* NbH10C4OS2Cl3 (space group P1, No. 1): r²SCAN+rVV10 mean Bader basin volume V_Bader of Nb 11.3 Å3, mean Bader basin volume V_Bader of H 6.1 Å3, mean Bader basin volume V_Bader of C 9.7 Å3, mean Bader basin volume V_Bader of O 19.4 Å3, mean Bader basin volume V_Bader of S 21.7 Å3, mean Bader basin volume V_Bader of Cl 31.6 Å3
* amorphous Al61Si25B14 oxide: r²SCAN+rVV10 (remark: a learned potential made the glass) glass-limit thermal conductivity at 300 K from Cahill's formula 1.3 W m-1 K-1, high-T Cahill-Watson-Pohl minimum thermal conductivity 1.6 W m-1 K-1, vL 6.86 km s⁻¹, transverse sound velocity vt 3.93 km s⁻¹
* Zn2SrTl3F9 (space group P-3m1, No. 164): r2SCAN m*_DOS (electrons) 1.2 mₑ, effective density of states for electrons at T = 300 K 3.1e+19 cm⁻³, spacing of the two lowest CBs 0.83 eV, effective mass of holes 3.2 mₑ, hole density-of-states effective mass 5.7 mₑ, VB effective density of states at 300 K 3.4e+20 cm⁻³
* TlRh6Mg5 (space group Immm, No. 71): r2SCAN resistivity ρ at 300 K 7 μΩ cm
* Zn8Pt2Mn (space group Immm, No. 71): r2SCAN mean Bader basin volume V_Bader of Mn 12.4 Å3, mean Bader basin volume V_Bader of Pt 21.0 Å3, mean Bader basin volume V_Bader of Zn 13.1 Å3
* AgRa2O3 (space group Immm, No. 71): r2SCAN average Bader charge of Ag 0.71 e, average Bader charge of Ra 1.56 e, average Bader charge of O -1.28 e
* Co6Y12Ge (space group Im-3, No. 204): r2SCAN site magnetic moment (max.) 0.95 Bohr magnetons, saturation magnetization 0.01 T, absolute value of the spin polarization at EF 5 %, ferromagnetic stabilization energy relative to the lowest competing magnetic order 11 meV per magnetic atom
* HfTaMoTc (space group F-43m): r2SCAN G 77 GPa, Young's modulus 207 GPa
* C5H9NO3S (space group P-1): r²SCAN+rVV10 splitting of the top two valence bands 0.22 eV
* Sc4Pd2AgAu (space group R-3m): r2SCAN E_form -0.7 eV atom⁻¹
* GaSc3C (space group Pm-3m, No. 221): HSE06+SOC intrinsic σ/τ at 300 K 13 ×10¹⁸ per Ω m s, intrinsic σ/τ at 600 K 15 ×10¹⁸ per Ω m s, intrinsic σ/τ at 900 K 19 ×10¹⁸ per Ω m s
* CsReC3N3 (space group Fm-3m, No. 225): r2SCAN Re 5d projected DOS at the Fermi level (states/eV per Re atom) 1.01, C 2p projected DOS at the Fermi level (states/eV per C atom) 0.12, N 2p projected DOS at the Fermi level (states/eV per N atom) 0.044
* PrRbO2 (space group R-3m, No. 166), (10-17) face: r2SCAN specific surface energy 0.6 J m⁻²
* La2PSe (space group R-3m): r²SCAN+rVV10 electric field gradient Vzz at Se -0.69 ×10²¹ V/m², electric field gradient asymmetry η at the selenium nucleus 0.00
* Be2SnGeP4 (space group I-4), Al on Be's site, site 2c at 0 0.5 0.25, in the growth that favours it most: r²SCAN with HSE06 band edges (remark: further charges may be stable) E_f(q = +1, EF = E_VBM) -0.52 eV, E_f(q = 0, EF = E_VBM) 1.07 eV
* Mg17AgAl11 (space group Cm): r2SCAN bulk modulus K 55 GPa
* Ti3Fe8Pt (space group P3m1): r2SCAN V/N 13 Å³/atom
* CClN (space group R3m, No. 160): rVV10 reciprocal of the direction-averaged inverse hole effective mass 1.728 mₑ, modulus of rigidity (Hill average) 5.80 GPa, Young's modulus (Voigt–Reuss–Hill average) 15.06 GPa, second-order elastic constant C11 15.91 GPa, second-order elastic constant C12 6.84 GPa
* Fr6H5I (space group C2/m, No. 12): r²SCAN+rVV10 minimum francium–hydrogen bond distance d_min 3.02 angstrom, minimum francium–iodine bond distance d_min 3.72 angstrom
* AlIr2TaCa (space group I-4m2, No. 119): PBEsol+SOC energy of the highest-frequency phonon mode 43 meV
* EuGe2-type BaSi2, at 6 GPa: MS2 V/N 23 Å³/atom [measured: BaSi2 (P-3m1) at ambient pressure: volume 25.20 Å³/atom (diffraction)]
* Ba2Ag2In3 (space group C2/m): r2SCAN absorption cross section per unit volume of a small sphere in water from 400 to 700 nm 20 μm²/μm³, absorption cross section per unit volume of a small sphere in water from 700 to 1350 nm 5.5 μm²/μm³
* Ni8Sr2Cs3Ge8 (space group P4/mmm, No. 123): r²SCAN+rVV10 D_calc 5.51 g/cm3, energy above the lowest-energy combination of other phases 168 meV atom⁻¹, E_coh 3.97 eV atom⁻¹, total density of states (TDOS) at EF 0.65 per eV per atom
* AlAg2Pd8 (space group C2/m, No. 12): r2SCAN ρλ along the worst axis 17.3 ×10⁻¹⁶ Ω m²